DFT results

Experiment gives unstrained In2Te3 (F-43m) a volume of 35.18 Å³/atom (diffraction). rev-vdW-DF2 predicts that In$_{2}$Te$_{3}$ [No. 36] (+1% biaxial strain in the (001) plane) has a mean atomic volume of 34.7 A^3/atom.

r2SCAN gives VRh$_{3}$Zn$_{2}$ [No. 123] (remark: metallic, and in good metals electrons carry most of the heat) a bulk/shear modulus ratio of 2.50, a speed of sound (longitudinal) of 5.64 km s⁻¹, a transverse sound velocity of 2.88 km s⁻¹, an average speed of sound of 3.22 km s⁻¹, a Debye temperature of 404 K and a minimum lattice contribution to the thermal conductivity of 1.1 W/m-K.

r²SCAN+rVV10 predicts that CdSb$_{2}$S$_{4}$ [No. 12] has an electric field gradient (EFG) V$_{zz}$ at cadmium nuclei of -2.38 ×10²¹ V/m², an asymmetry parameter η of the Cd EFG tensor of 0.76, an electric field gradient (EFG) V$_{zz}$ at antimony nuclei of -21.5 ×10²¹ V/m², an asymmetry parameter η of the Sb EFG tensor of 0.16, a magnitude of the Sb quadrupole coupling constant of 283 MHz and a highest zero-field quadrupole resonance frequency of the Sb nuclei of 84.3 MHz.

AK13 predicts that ordered Mg$_{0.5}$Hg$_{0.5}$S [No. 166] has an average high-frequency dielectric constant of 4.559 and a long-wavelength refractive index n$_{∞}$ averaged over polarisation directions of 2.135.

r2SCAN predicts that Ru$_{3}$IrGa$_{4}$ [No. 47] has a 4p orbital population per Ga atom (occupied states) of 2.0 and a Ga 4p-band center vs. E$_{F}$ (occupied states) of -4.24 eV.

r2SCAN gives Y2IrAuIn4 [Amm2] a mean atomic volume of 22.3 A^3/atom.

r2SCAN gives Rb$_{2}$PtCd(100) [No. 63] a surface energy per unit area of 0.27 J/m².

r2SCAN predicts that Lu$_{3}$InC [No. 221] (remark: doubtful: the average over energy may be far from the value at the Fermi level itself, and can even change the other way) has an electronic density of states near the Fermi level (within about 0.4 eV) of 0.163 states/eV per atom.